rock-salt SrO in Fm-3m | PBEsol | linear CTE α_avg (300 K): 12.80 ×10⁻⁶ K⁻¹ | macroscopic Grüneisen parameter at 300 K: 1.639 | isobaric heat capacity at 300 K: 45.74 J/(mol K) | entropy at 298.15 K: 54.68 J/(mol K) [experimental value: linear thermal expansion coefficient 14 10⁻⁶/K (ceramic), Grüneisen parameter 1.733 (rock salt, 296 K, thermodynamic, from expansion, bulk modulus and heat capacity), heat capacity 45.41 J/(mol K) (298.15 K), standard entropy 54.4 J/(mol K) (298.15 K, evaluated compilation)]
zincblende Sn0.5Si0.5 | PET-OMAD-S (machine-learned potential) | linear CTE α_avg (300 K): 5.027 ×10⁻⁶ K⁻¹ | macroscopic Grüneisen parameter at 300 K: 0.623 | isobaric heat capacity at 300 K: 22.50 J/(mol K) | entropy at 298.15 K: 31.96 J/(mol K)